DFT results

compound  symmetry  experiment  method  result
triclinic C$_{26}$H$_{34}$Br$_{2}$N$_{2}$  P-1  -  r2SCAN+rVV10  m$_{e}$* (15° from [10−1]) 1.6 m₀; m$_{e}$* (15° from [101]) 5.7 m₀
monoclinic RuBrCl$_{6}$  C2/c  -  r2SCAN+rVV10  effective electron mass in the b direction 49 m₀
tetragonal Na$_{2}$LiTaS$_{4}$  P-42m  -  r2SCAN+rVV10  m$_{e}$* in the ab plane 2.8 m₀; electron mass parallel to the c-axis 1.4 m₀
monoclinic Fe$_{2}$Ta$_{2}$O$_{7}$  C2/m  -  r2SCAN+U  effective electron mass at 9° to the a* axis 1.8 m₀; conduction-band effective mass at 9° from the c axis 2.5 m₀; effective electron mass in the b direction 3.0 m₀
orthorhombic PbLuCuSe$_{3}$  Cmcm  -  DFT (r2SCAN)  m$_{e}$*[100] 0.41 m₀; effective electron mass in the b direction 0.49 m₀; electron mass parallel to the c-axis 0.71 m₀
orthorhombic TlFeBr$_{3}$  Pnma  -  r2SCAN+U+rVV10  effective electron mass in the b direction 1.1 m₀; m$_{e}$*[100] 1.3 m₀; electron mass parallel to the c-axis 28 m₀
tetragonal KMg$_{4}$Bi$_{3}$  P4/mmm  -  r2SCAN+rVV10  m$_{e}$* in the ab plane 0.33 m₀; electron mass parallel to the c-axis 0.77 m₀
rhombohedral PtSe$_{2}$ (platinum diselenide)  R-3m  -  r2SCAN+rVV10  m$_{e}$* in the ab plane 0.39 m₀; electron mass parallel to the c-axis 0.44 m₀
monoclinic NaGaBr$_{3}$  P2$_{1}$/m  -  r2SCAN+rVV10  effective electron mass in the b direction 0.84 m₀; m$_{e}$* (15° from [10−1]) 1.1 m₀; effective electron mass at 23° to the a* axis 1.7 m₀
monoclinic Cs$_{2}$Pb$_{3}$  C2/c  -  DFT (r2SCAN)  conduction-band effective mass at 14° from the c axis 0.31 m₀; effective electron mass at 14° to the a* axis 0.86 m₀; effective electron mass in the b direction 2.6 m₀
monoclinic C$_{7}$H$_{15}$BrN$_{2}$O  P2$_{1}$  -  r2SCAN+rVV10  effective electron mass at 11° to the a* axis 2.3 m₀; conduction-band effective mass at 11° from the c axis 3.0 m₀; effective electron mass in the b direction 4.3 m₀
CaCr2O4  Pnma  -  r2SCAN+U  effective electron mass in the b direction 5.0 m₀; m$_{e}$*[100] 11 m₀
RbAg2MnCl6  P-1  -  r2SCAN+U+rVV10  m$_{e}$* (9° from [1−10]) 5.1 m₀; m$_{e}$* (9° from [110]) 37 m₀
MgSnP2  I-42d  -  DFT (r2SCAN)  m$_{e}$* in the ab plane 0.19 m₀; electron mass parallel to the c-axis 0.19 m₀
monoclinic Ag$_{3}$PdSc$_{3}$O$_{8}$  C2/m  -  DFT (r2SCAN)  effective electron mass in the b direction 0.94 m₀; electron effective mass at 6° from the a axis 1.4 m₀; electron effective mass m$_{e}$* at 6° from the (001) normal 4.5 m₀
G-cerium disilicate  -  -  r2SCAN+U  effective electron mass in the b direction 22 m₀
MgHf(SO4)3  R3c  -  DFT (r2SCAN)  m$_{e}$* in the ab plane 5.1 m₀; electron mass parallel to the c-axis 4.2 m₀
orthorhombic Ba$_{2}$VO$_{3}$F  Pmmn  -  r2SCAN+U  m$_{e}$*[100] 1.3 m₀; effective electron mass in the b direction 27 m₀
monoclinic Al$_{2}$Se$_{2}$ICl  Cm  -  r2SCAN+rVV10  effective electron mass in the b direction 0.17 m₀; electron mass parallel to the c-axis 0.98 m₀
triclinic BaPu$_{2}$Cl$_{8}$  P-1  -  r2SCAN+rVV10  m$_{e}$* (16° from [111]) 30 m₀
tetragonal Cs$_{2}$RbMn$_{2}$Br$_{7}$  I4/mmm  -  r2SCAN+U+rVV10  m$_{e}$* in the ab plane 0.33 m₀; electron mass parallel to the c-axis 1.1 m₀
CsCeAgS3  Cmcm  -  r2SCAN+rVV10  m$_{e}$*[100] 35 m₀
CsZn2InCl8  R-3  -  r2SCAN+rVV10  m$_{e}$* in the ab plane 0.66 m₀; electron mass parallel to the c-axis 1.2 m₀
monoclinic Cs$_{3}$Ca$_{2}$PaS$_{6}$  C2/m  -  r2SCAN+rVV10  effective electron mass at 5° to the a* axis 46 m₀; effective electron mass in the b direction 50 m₀
orthorhombic Rb$_{2}$S$_{5}$ (rubidium pentasulfide)  P2$_{1}$2$_{1}$2$_{1}$  -  r2SCAN+rVV10  electron mass parallel to the c-axis 1.1 m₀; m$_{e}$*[100] 2.5 m₀; effective electron mass in the b direction 3.3 m₀
Rb4NaH5  R-3m  -  DFT (r2SCAN)  m$_{e}$* in the ab plane 0.49 m₀; electron mass parallel to the c-axis 0.57 m₀
olivine iron phosphate  -  -  r2SCAN+U  effective electron mass in the b direction 9.6 m₀; m$_{e}$*[100] 29 m₀; electron mass parallel to the c-axis 38 m₀
hexagonal BaMgGe  P6$_{3}$/mmc  -  DFT (r2SCAN)  m$_{e}$* in the ab plane 0.18 m₀; electron mass parallel to the c-axis 0.92 m₀
RbK3Sb2O5  Cm  -  DFT (r2SCAN)  electron effective mass m$_{e}$* at 13° from the (001) normal 1.4 m₀; effective electron mass in the b direction 1.5 m₀; electron effective mass at 13° from the a axis 2.1 m₀
β-InSe  P63/mmc  InSe (gamma polytype, rhombohedral, R3m): electron mass 0.138 m_e (in the basal plane, cyclotron mass measurement); InSe (γ, R3m): electron mass 0.081 m_e (along c, cyclotron resonance)  r2SCAN+rVV10  m$_{e}$* in the ab plane 0.15 m₀; electron mass parallel to the c-axis 0.097 m₀
Ce3ONSe2  C2/m  -  DFT (r2SCAN)  effective electron mass in the b direction 1.4 m₀; m$_{e}$* (17° from [101]) 2.8 m₀; m$_{e}$* (9° from [10−1]) 3.0 m₀
hexagonal Ca$_{2}$Co$_{3}$O$_{8}$  P6$_{3}$mc  -  r2SCAN+U  m$_{e}$* in the ab plane 1.7 m₀